- Y5Ge2.25Ga0.75 (#193), substitutionally disordered alloy: DFT-r2SCAN mixing energy -8.6 meV/atom, interaction parameter -0.122 eV per shared site, net spin moment 0.00 μB/atom, density 5.37 g/cm³, volume above Vegard's law 0.0 %
- double perovskite Sr2ZnMoO6 (#87), electron carriers: HSE06 + spin-orbit coupling highest power factor over relaxation time (300 K) 16 ×10¹⁰ W/(m K² s), highest power factor over relaxation time (600 K) 35 ×10¹⁰ W/(m K² s), highest power factor over relaxation time (900 K) 42 ×10¹⁰ W/(m K² s)
- Nb3CrC4 (#221): HISS bulk modulus 322 GPa
- Cu3AsSe4 (#215), at 0.5 GPa: DFT-PBEsol (remark: without LO-TO splitting) highest zone-center phonon 222 cm⁻¹
- Sr3Ag3In8 (#71): DFT-r2SCAN bulk modulus 49 GPa
- Ag2PbSnBr6 (R-3): r²SCAN+rVV10 formation energy -0.7 eV per atom
- Ca3CuNi2(PO4)4 (#15): r²SCAN+U magnetic moment 0.0 μB per atom
- Ba2BiInSe5 (#36): DFT-r2SCAN lattice constant a 4.342 Å, lattice constant b 19.302 Å, lattice constant c 13.350 Å; vs experiment: a = 4.328, b = 19.117, c = 13.181 Å (293 K, diffraction, on the paper's own axes)
- CsCl-type CaTl: DFT-r2SCAN elastic constant (C11) 50.2 GPa, elastic constant (C12) 30.3 GPa, elastic constant (C44) 31.9 GPa
- NaTiF5 (C2/c): DFT-r2SCAN quadrupole coupling size (Ti) 53.9 MHz, highest NQR line (Ti) 11.5 MHz
- Ba3Mg5ZnSb6 (#157): PET-OMat-S (machine-learned potential) bulk modulus 37 GPa
- MgZrZn4 (P6/mmm): DFT-r2SCAN mean Bader basin volume (Mg) 6.6 Å³, mean Bader basin volume (Zr) 15.6 Å³, mean Bader basin volume (Zn) 19.6 Å³